Simulation summary

PBEsol predicts that ordered Ta0.5Nb0.5W3 [P4/mmm] has a bulk modulus of 292 GPa.
r²SCAN predicts that AlIrCoV [F-43m] has a site moments (V) of 0.49 μB, a site moments (Co) of 1.59 μB, a site moments (Ir) of 0.06 μB and a site moments (Al) of -0.03 μB.
r2SCAN+U gives ReCrLaO6 [P-31c] a mean electron mass of 2.50 electron masses.
r²SCAN gives ordered BaGa2.5Al1.5 [Ibam] a resistivity times mean free path along worst axis of 53.4 ×10⁻¹⁶ Ω m².
r2SCAN+rVV10 predicts that C22H14Cl2O [Pc] has an electrons per atom (filled shells, C 2p) of 2.7, a band centre from the valence band top (filled shells, C 2p) of -5.19 eV, an electrons per atom (filled shells, H 1s) of 0.7, a band centre from the valence band top (filled shells, H 1s) of -6.27 eV, an electrons per atom (filled shells, O 2p) of 4.3 and a band centre from the valence band top (filled shells, O 2p) of -4.41 eV.
HSE06 gives InSc2Na3Se6 [C2/m] a calculated least direct gap of 2.39 eV, a calculated band gap with spin-orbit coupling of 1.86 eV and a calculated least direct gap with spin-orbit coupling of 2.23 eV.
r²SCAN predicts that Zr2Np2O5Se2 [I4/mmm] has a calculated least direct gap of 0.93 eV and a calculated band gap with spin-orbit coupling of 0.75 eV.
r²SCAN predicts that Ga3CuLa [I4mm] has a highest phonon frequency of 234 cm-1, a mean phonon frequency of 139 cm-1, a Debye temperature of the mean phonon frequency of 267 K, a widest phonon gap of 8 cm-1, a zero point energy of 25.9 meV/atom and an isochoric specific heat at 298 K of 0.291 J/(g K). Measurements on Ga3CuLa (I4mm) find a Debye temperature of 328 K (powder, calorimetric, heat capacity).
r2SCAN+D3(BJ) gives ordered GaTe0.5Se0.5 [C2/m] a calculated smallest direct gap of 0.991 eV. As measured, GaTe0.5Se0.5 (alloy, monoclinic, C2/m) has a band gap of 1.8 eV (nanostructure, photoluminescence).
r2SCAN+rVV10 predicts that TaRb2OCl5 [I4mm] has a calculated least direct gap of 2.98 eV and a calculated band gap with spin-orbit coupling of 2.93 eV.
r2SCAN+rVV10 predicts that SnCa3Te4 [P4/mmm] has a mean Bader basin volume (Ca) of 14.8 Å³, a mean Bader basin volume (Sn) of 25.6 Å³ and a mean Bader basin volume (Te) of 46.6 Å³.
r²SCAN predicts that ZnPdCoZr [F-43m] has a unscreened plasma energy of free electrons of 3.69 eV, a lowest plasmon of 14.23 eV, a sunlight absorbed by an opaque piece of 45 %, a daylight through a 10 nm film of 25 % and a mean interband ε2 from 800 to 2500 nm of 31.
r²SCAN predicts that WScN3 [C2/m] has an energy of formation of -1.10 eV per atom.
r²SCAN gives AmCs4O6 [R-3c] a sizes of spin moments (with spin-orbit coupling, Am) of 1.21 μB and a net spin moment (with spin-orbit coupling) of 0.99 μB per formula unit.
HSE06 predicts that the vacancy–titanium complex (Vac_{Mg}–Ti_{Mg}) in MgO [Fm-3m] (remark: shallow levels aren't counted) has a highest stable charge of 2 e and a lowest stable charge of -2 e.
r²SCAN predicts that Ca6Mg2In [P-3m1] (remark: metallic, and in good metals electrons carry most of the heat) has a minimum lattice thermal conductivity of 0.46 W/(m K).